First-principles data

SbAsO4 (P21/m, No. 11) by DD-r²SCANH with spin-orbit coupling → bandgap difference (lowest direct − fundamental, DD-r2SCANH) 0.27 eV
Sb3O4Cl (P2/c, No. 13) by r²SCAN+rVV10 → ΔH_f -1.42 eV/atom
tantalum(IV) sulfide (TaS2) (R-3m, No. 166), 2D form, 3 layers thick by PBE+D3(BJ) → average nearest-neighbor distance 2.467 angstrom, distance between the outermost atomic planes 14.84 angstrom, average interlayer distance d 5.875 angstrom
In2HSe3Cl (Cm, No. 8) by r²SCAN+rVV10 → net magnetic moment μ 0.00 μ_B/atom
PTeBr9 (Ima2, No. 46) by an independent-particle absorption spectrum (r²SCAN+D4, shifted to HSE06's gap) (remark: by direct transitions alone, 0.21 eV above the indirect gap) → photon energy at which the absorption coefficient reaches 1 μm⁻¹ 2.35 eV
CsAuO2 (Im-3m, No. 229) by r²SCAN → crystallographic density D_x 7.31 g/cc, decomposition energy ΔE_d (compound minus competing phases) 263 meV atom⁻¹, cohesive energy 3.08 eV/atom
CaAl2Si2-type BaCd2As2, start: r²SCAN by G₀W₀@r²SCAN → minimum direct G0W0 band gap (r2SCAN starting point) 1.01 eV, difference between the direct and fundamental band gaps (G0W0 from r2SCAN) 0.00 eV; vs measured: band gap = 0.73 eV (powder, photoluminescence)
Al4P3As (R3m) by PET-MAD-S 1.6 (machine-learned potential) → lowest ω_opt(Γ) (< 0 if imaginary) 71.10 1/cm, κ_l,avg (300 K) 59.78 W/mK, κ_L perpendicular to c at 300 K 72.18 W/mK, lattice thermal conductivity (κ_xx + κ_yy + κ_zz)/3 at 300 K with one isotope per element 59.78 W/mK
CsAgAu2S2 (C2/m, No. 12) by r²SCAN+rVV10 → net magnetic moment μ 0.00 μ_B/atom
tetragonal PbTiO3 (P4mm) by GGA-PBE → hole conductivity effective mass (directional harmonic mean) 0.494 m_e
NiSi2, (111) film, about 12 Å thick, with V for the outermost Si by WC → net magnetic moment μ 0.25 μ_B/atom
B2 MgAg (Pm-3m, No. 221), at 5 GPa by PBE+D4 → density of states within about 0.2 eV of the Fermi energy 0.277 states/eV per atom, mean carrier speed at the Fermi energy 12.98 10⁵ m/s, free-carrier plasma energy averaged over all directions 8.660 eV, direction-averaged resistivity scaling figure of merit (ρ_0λ) 8.903 10⁻¹⁶ Ω m²
lithium manganese(III) oxide (LiMnO2) (Cmc21, No. 36) by r²SCAN+U+rVV10 → site magnetic moment (max.) 3.28 μB, saturation magnetic polarisation J_s 0.00 T, lowest energy among non-FM spin configurations, referenced to FM -62 meV per magnetic atom; vs measured: LiMnO2 (Pmmn): ordered moment = 3.69 μB (for Mn, at 11 K, by neutron diffraction, on a powder)
niobium oxynitride (NbON) (I41md, No. 109) by r²SCAN+rVV10 (remark: without LO-TO splitting) → highest-frequency Γ mode without LO–TO splitting 780 1/cm
L10 NbIr by r²SCAN → ΔH_f -0.59 eV/atom
PbBi (P-6m2, No. 187) by r²SCAN → crystallographic density D_x 11.04 g/cc, decomposition energy ΔE_d (compound minus competing phases) 94 meV atom⁻¹, cohesive energy 2.46 eV/atom, density of states at the Fermi level 0.53 per eV per atom
cubic CaAuBi by r²SCAN → crystallographic density D_x 8.99 g/cc, decomposition energy ΔE_d (compound minus competing phases) -102 meV atom⁻¹, cohesive energy 3.41 eV/atom, density of states at the Fermi level 0.09 per eV per atom
ScMnCo2 (Fm-3m) by r²SCAN → site magnetic moment (max.) 3.24 μB, saturation magnetic polarisation J_s 0.98 T, abs(P(E_F)) 42 %, lowest energy among non-FM spin configurations, referenced to FM 72 meV per magnetic atom
alpha-titanium by GGA-PBEsol → basal-plane ρλ 12.39 10⁻¹⁶ Ω m², ρ_0 × λ (∥ c) 9.826 10⁻¹⁶ Ω m²
LaTmS2 (R-3m, No. 166) by r²SCAN → crystallographic density D_x 6.85 g/cc, decomposition energy ΔE_d (compound minus competing phases) -8 meV atom⁻¹, density of states at the Fermi level 0.42 per eV per atom
BaLu3Ir4 (P4/mmm, No. 123) by r²SCAN → ΔH_f -0.69 eV/atom
TiTa2NbC4 (I-4m2, No. 119) by GGA-PBEsol (remark: without LO-TO splitting) → highest-frequency Γ mode without LO–TO splitting 663 1/cm
Cs2RbBiCl6 (Fm-3m) by HSE → calculated band gap E_g 4.94 eV
Cu3Au-type La3In, spin polarization neglected by r²SCAN → shear elastic modulus 17 GPa, Young's modulus 45 GPa